Simulation summary

In experiments on unstrained HgO (P3121), a = 3.577, c = 8.681 Å (diffraction). In experiments on unstrained HgO (trigonal, P3121), the density is 11.14 g/cm³. At the r2SCAN+D3(BJ) level, cinnabar-type HgO (+4.5% biaxial strain in the (11-20) plane) shows a lattice constant a of 3.679 Å, a lattice constant c of 9.155 Å, a density of 10.49 g/cm³ and a strain normal to the (11-20) plane of -3.564 %.
At the r2SCAN level, Mg6ZnO7 in I4/mmm shows a lattice constant a of 2.976 Å, a lattice constant c of 29.46 Å, a density of 4.115 g/cm³ and a mean distance to the nearest neighbour of 2.095 Å.
According to r2SCAN, Mo on the Hf site (Mo_{Hf}) in HfPdSn in P6₃mc, No. 186 (1 in 12) has a lattice constant a of 4.496 Å, a lattice constant c of 6.736 Å, a mean distance from the doped site to its 14 nearest neighbours of 3.112 Å and a change in volume per atom of -1.593 %.
At the PBEsol level, TiFe₃Al₂ in P4/mmm, No. 123 shows a lattice constant a of 2.884 Å, a lattice constant c of 8.544 Å, a density of 6.296 g/cm³, a mean distance to the nearest neighbour of 2.481 Å and a shortest distance between two atoms of 2.476 Å.
When Cr3Ir (Pm-3n) is measured, a = 4.668 Å (A15). At the r2SCAN level, Cr₃Ir in Pm3̄n, No. 223 shows a lattice constant a of 4.714 Å.
According to r2SCAN, InGaSTe₂ in Cc, No. 9 has a lattice constant a of 12.62 Å, a lattice constant b of 7.225 Å, a lattice constant c of 8.168 Å, a density of 4.906 g/cm³, a mean distance to the nearest neighbour of 2.436 Å and a β of the conventional cell of 120.9 °.
At the r2SCAN level, SrMgO₄ in C2, No. 5 shows a lattice constant a of 6.529 Å, a lattice constant b of 3.782 Å, a lattice constant c of 6.671 Å, a density of 3.979 g/cm³, a mean distance to the nearest neighbour of 1.762 Å and a β of the conventional cell of 116.9 °.
According to r2SCAN, Ba₂Ru₃O₈ in C2/m, No. 12 (-3.6% biaxial strain in the (001) plane) has a lattice constant a of 11.42 Å, a lattice constant b of 6.123 Å, a lattice constant c of 5.641 Å, a density of 6.293 g/cm³, a mean distance to the nearest neighbour of 2.061 Å and a shortest distance from O to its first shell of neighbours of 1.936 Å.
Experiment gives HgTe (F-43m) at ambient pressure a density of 8.079 g/cm³ (single crystal, 290 K). Experiment gives HgTe (zincblende, F-43m) at ambient pressure a = 6.462 Å (298 K). At the PBEsol level, HgTe in F4̄3m, No. 216 (at 4 GPa) shows a lattice constant a of 6.344 Å, a density of 8.540 g/cm³, a mean distance to the nearest neighbour of 2.747 Å, a shortest distance from Hg to its first shell of neighbours of 2.747 Å, a longest distance from Hg to its first shell of neighbours of 2.747 Å and a change in volume of -7.484 %.
Measurements on C5H7N11O6 (P-1) find a = 6.843, b = 7.191, c = 12.012 Å (single crystal, 150 K, single-crystal X-ray diffraction, on the paper's own axes). According to r2SCAN+D3(BJ), C₅H₇N₁₁O₆ in P1̄, No. 2 (at 0.5 GPa) has a lattice constant a of 6.823 Å, a lattice constant b of 7.097 Å, a lattice constant c of 11.75 Å, a density of 1.911 g/cm³, a mean distance to the nearest neighbour of 1.173 Å and a shortest distance from O to its first shell of neighbours of 1.217 Å.
Experimentally, SrSn2Se4 (Fdd2) has a = 21.892, b = 21.893, c = 13.547 Å (293 K, diffraction, on the paper's own axes). According to r2SCANh, SrSn₂Se₄ in Fdd2, No. 43 (remark: it relaxed far from the starting structure) has a lattice constant a of 21.304 Å, a lattice constant b of 21.207 Å and a lattice constant c of 15.495 Å.
According to PBEsol, Mn₂RuC₆N₆ in P3̄1m, No. 162 has a lattice constant a of 5.896 Å, a lattice constant c of 6.785 Å, a density of 2.983 g/cm³ and a mean distance to the nearest neighbour of 1.374 Å.